Simulation summary

Formula; Space group; Case; experiment; Functional; Remark; Volume [Å³/atom]
BaBr₂; Amm2, no. 38; -; BaBr2 (Pnma): volume = 33.90 Å³/atom (diffraction); r2SCAN+rVV10; -; 34
PbB₂O₃F₂; Iba2, no. 45; -; -; GGA-PBEsol; -; 11
B1 KH; -; -; volume = 23.15 Å³/atom (diffraction); GGA-PBE; -; 23
TiMoSiGe; P3m1, no. 156; 1/1 SL; -; GGA-PBE; -; 16
zinc-blende ZnS; F-43m; -2% biaxial strain in the (001) plane; unstrained ZnS (F-43m): volume = 20.51 Å³/atom (diffraction); Stillinger-Weber (force field); -; 19
FrFe₂F₇; P4/mmm, no. 123; -; -; r2SCAN+U; -; 16
Al₂Cu; P-3m1, no. 164; -; Al2Cu (I4/mcm): volume = 14.96 Å³/atom (diffraction); EAM (force field); doubtful: it relaxed to a cell whose proportions differ from the given one's by over 8%; 15
KNa₂Bi₃; Pmmm, no. 47; -; -; r2SCAN+rVV10; -; 30
CdFeVO₅; C2/c, no. 15; -; -; r2SCAN+U; -; 13
rocksalt AgBr; Fm-3m, no. 225; at a pressure of 4 GPa; AgBr (Fm-3m) at ambient pressure: volume = 24.04 Å³/atom (diffraction); PBE+D3(BJ); -; 22
Fe₂PtPd; P4/mmm, no. 123; ferromagnetic (001) sheets with alternating magnetization; -; GGA-PBEsol; -; 13
MgLi₂In; Fm-3m, no. 225; -; -; r²SCAN; -; 19
Ti6PbSb; Pm-3; -; -; r²SCAN; -; 18
CoMn₂O₄; Cm, no. 8; -; -; r2SCAN+U+rVV10; -; 11
CuSiO₃; Pmma, no. 51; -; CuSiO3 (R-3): volume = 15.50 Å³/atom (diffraction); r²SCAN; -; 12
rutile GeO₂; P4₂/mnm, no. 136; at a pressure of 4 GPa; GeO2 (P42/mnm) at ambient pressure: volume = 9.26 Å³/atom (diffraction); GGA-PBEsol; -; 9